{"compound": "BiGeTe3", "space_group": "R-3", "system": "light: 638, lifetime: 1, gap: HSE06, bands: semilocal", "method": "AMSET (on r2SCAN's bands)", "electron drift mobility in the PV cell [cm²/(V s)]": 1407.1, "hole mobility (μh) of the cell's absorber [cm²/(V s)]": 175.8}
{"compound": "ordered LaMg1.5Zn0.5Ni", "space_group": "Cm", "method": "r²SCAN", "ε″ (interband, 3 eV)": 11, "ε″ (interband, 5 eV)": 4.5}
{"compound": "Sc5FeCu4", "space_group": "P4/mmm", "method": "r2SCAN with spin–orbit coupling", "MAE/V [MJ/m³]": -0.29, "E_MAE [meV per magnetic atom]": -0.31, "spin magnetization [T]": 0.08}
{"compound": "C16H24Cl4CuN2", "space_group": "C2", "method": "N12", "calculated energy band gap [eV]": 0.61, "measured": "optical gap = 2.53 eV (ligand-to-metal charge-transfer edge)"}
{"compound": "thorium nitride bromide", "space_group": "P4/nmm", "system": "temp. 300 K", "method": "r2SCAN+rVV10", "50% thermal conductivity accumulation frequency [cm⁻¹]": 72, "90% thermal conductivity accumulation frequency [cm⁻¹]": 425}
{"compound": "LaYIr2Ga2", "space_group": "P-3m1", "method": "r²SCAN", "5d orbital population per Ir atom (occupied states)": 8.1, "Ir 5d-band center vs. EF (occupied states) [eV]": -2.46, "4s orbital population per Ga atom (occupied states)": 1.2, "Ga 4s-band center vs. EF (occupied states) [eV]": -6.85, "4p orbital population per Ga atom (occupied states)": 2.1, "Ga 4p-band center vs. EF (occupied states) [eV]": -2.87}
{"compound": "Cu2O", "space_group": "Pn-3m", "system": "Mg on Cu's site next to Mg on Cu's site", "method": "HSE06", "remark": "shallow levels aren't counted", "highest stable charge state q_max [e]": 2}
{"compound": "ordered BeSnAs1.5P0.5", "space_group": "C2", "method": "r²SCAN", "remark": "signs depend on the cell's orientation", "piezoelectric constant e14 [C/m²]": 0.04, "piezoelectric constant e16 [C/m²]": -0.04, "piezoelectric constant e21 [C/m²]": -0.03, "piezoelectric constant e22 [C/m²]": 0.03, "piezoelectric constant e23 [C/m²]": 0.10, "piezoelectric constant e25 [C/m²]": 0.04}